Calculated properties

Compound; Space group; System; Method; Remark; Result; expt.
PbCO3 (lead(II) carbonate); R32; -; vdW-DF-cx; -; theoretical energy gap 3.18 eV; PbCO3 (Pnma): band gap = 4.4 eV
La3AlO6 (lanthanum aluminum oxide); Cmc2_1; -; r2SCAN, quasi-harmonic to first order; -; "direction-averaged linear expansion coefficient αL(300 K) computed with the r2SCAN functional 9.2 ppm/°C; mean αL (r²SCAN, 300–1000 K) 10.2 ppm/°C; r2SCAN-calculated mean Grüneisen constant at room temperature 1.56; r2SCAN thermal pressure coefficient at room temperature 3.33 MPa/K"; -
Ag3SnTe4; I-42m; (100) surface; r2SCAN; -; surface energy 0.27 J m⁻²; -
BaF2(110) with an IrAs3(110) overlayer; -; -; r2SCAN+rVV10; -; "interfacial work of separation 0.612 J m⁻²; shortest interatomic distance across the interface 2.19 Å; interfacial dipole shift 1.88 eV"; -
Na2CaP2O7 (disodium calcium diphosphate); P-1; holes; r2SCAN with spin–orbit coupling; The holes are so heavy that they may hop rather than move in bands, which the calculation assumes; "Seebeck coefficient (1e+18 cm⁻³ doping, 600 K) 864 uV/K; Seebeck coefficient (1e+19 cm⁻³ doping, 600 K) 665 uV/K; Seebeck coefficient (1e+20 cm⁻³ doping, 600 K) 467 uV/K; Seebeck coefficient (1e+21 cm⁻³ doping, 600 K) 267 uV/K"; -
Sr7Mn4AlSb4O24; P1; -; r2SCAN; -; "crystal density 5.70 g cm⁻³; signed distance to the hull of all other phases (positive above) 70 meV per atom; E_coh per atom 5.11 eV per atom; density of states at the Fermi energy 0.10 per eV per atom"; -
α-quartz germanium oxide; -; S hopping between interstitial positions, net charge 0; RPA+ on r2SCAN's orbitals; this method missed its lab check; activation energy for migration along [0 0 1] 0.99 eV; -
MgIrPtIn intermetallic; F-43m; -; r2SCAN; -; "Ir 5d electron count per atom (filled states) 8.4; Ir 5d-band center vs. EF (occupied states) -2.61 eV; Pt 5d electron count per atom (filled states) 9.2; Pt 5d-band center vs. EF (occupied states) -3.75 eV; In 5s electron count per atom (filled states) 1.2; In 5s-band center vs. EF (occupied states) -7.22 eV"; -
Li2VTeO6; Pnn2; -; r2SCAN; -; "hole eff. mass (b direction) 21 m_0; m*h,∥c 29 m_0"; -
α-gallia; R-3c; T/K = 600; r2SCAN; -; "lattice component of thermal conductivity (κl) 7.1 W/(m·K); phonon thermal conductivity of the isotopically pure crystal 7.1 W/(m·K); lattice thermal conductivity κL for 100 nm grains 5.3 W/(m·K); phonon thermal diffusivity 1.8 mm²/s; isochoric heat capacity per unit volume 3.95 MJ/(m³ K); heat-capacity-weighted anharmonic linewidth (% of frequency) 4.4"; -
SrRhZn; P-6m2; -; mBEEF; -; "density of electronic states g(E) within roughly 0.2 eV on either side of the Fermi level 0.327 states/eV per atom; avg. Fermi velocity vF 7.359 10⁵ m/s"; -
Mg2Co5B4; Pbam; -; r2SCAN; -; net magnetization 0.32 Bohr magnetons per atom; -
Ni4B3; P21/c; -; r2SCAN; -; mean atomic volume 8.3 Å3/atom; Ni4B3 (C2/c): volume = 8.52 Å³/atom (diffraction)
Fm-3m ScN(100) on F-43m SiC(110); -; -; r2SCAN+rVV10 with dielectric-dependent hybrid r2SCAN band edges; this method missed its lab check; conduction band discontinuity ΔEc (positive if higher in ScN) -0.92 eV; -
Ag2In2SeS3; C2; -; r2SCAN and r2SCAN+rVV10; -; ε(0) 10.0; -
CaPt2Ge (calcium platinum germanide); Cmcm; -; r2SCAN; -; "absorptive part of the interband relative permittivity at 3 eV 9.9; absorptive part of the interband relative permittivity at 5 eV 6.6"; -
K3AlP2 (potassium aluminum phosphide); Ibam; -; r2SCAN+SOC; -; theoretical energy gap 1.27 eV; -
kagome metal potassium vanadium antimonide; -; Bi-for-Sb substitution (6-fold site), sublattice concentration 1/15; HSE06; -; density of electronic states g(E) within roughly 0.4 eV on either side of the Fermi level 0.460 states/eV per atom; -
Ca4Sn3GeN8; R-3m; neutral Ca vacancy (site 1 of 2), 32-atom supercell; B3LYP; -; "theoretical HOMO-LUMO gap 0.000 eV; M_tot per cell 2 μB; highest spin magnetic moment among all atomic sites 0.176 μB"; -
Hf3TiO8 (hafnium titanium oxide); I-42m; -; r2SCAN; -; E_form -3.65 eV per atom; -
InSnSe3 (indium tin selenide); P-1; -; r2SCAN with spin–orbit coupling; The undoped crystal's own electrons and holes change the coefficient by 10 μV/K or more up to 10²¹ per cm³ at 300 K, up to 10²¹ at 600 K and up to 10²¹ at 900 K, and the second set's often at heavier doping and lower temperature too. Those values, of which some even have their sign reversed, hang on the overlap, and on giving electrons and holes the same relaxation time. r2SCAN can close a real gap. HSE06 gives these bands no gap; "300 K conductivity-to-relaxation-time ratio (undoped) 100 ×10¹⁸ per Ω m s; 600 K conductivity-to-relaxation-time ratio (undoped) 99 ×10¹⁸ per Ω m s; 900 K conductivity-to-relaxation-time ratio (undoped) 98 ×10¹⁸ per Ω m s"; -
fergusonite lanthanum orthoniobate; -; neutral Nb vacancy, Nb-rich; r2SCAN; -; defect formation energy 13.58 eV; -
TiSnO4; I41md; -; LDA; -; ε(0) 55.2; -
Al5Se8 (aluminum selenide); F-43m; pH: 7; a Pourbaix diagram (r2SCAN, with tabulated energies of ions and oxides); -; "Pourbaix decomposition energy at pH 7 and 1.23 V 4.30 eV per atom; fraction of non-O, non-H atoms dissolved or released as gas at pH 7 and 1.23 V 62 %"; -